Simulation summary

At the r2SCAN+rVV10 level, W4Al3B4 (P42/nmc) shows a ΔH_f of -0.32 eV atom⁻¹.
According to PBE, In3Pd2 (P-3m1) has a ΔH_f of -0.47 eV atom⁻¹. As measured, it has a formation enthalpy of -285 kJ/mol (at 300 K, by direct drop calorimetry).
According to r2SCAN, InRbH4 (I41/a) has a ΔH_f of -0.13 eV atom⁻¹.
At the r2SCAN level, Hf3In2Ga (P4/mmm) shows a ΔH_f of -0.32 eV atom⁻¹.
According to LDA, AlAg2AsS4 (P1) (remark: doubtful: it includes the strain energy of another functional's geometry) has a ΔH_f of -0.42 eV atom⁻¹.
According to r2SCAN-L, Pd2SrSiP (I4mm) has a ΔH_f of -0.79 eV atom⁻¹.
According to r2SCAN, PtAu3 (P-6m2) has a ΔH_f of 0.03 eV atom⁻¹.
According to PET-OMat-S (machine-learned potential), Co3Al3Ti2 (R-3m) has a ΔH_f of -0.34 eV atom⁻¹.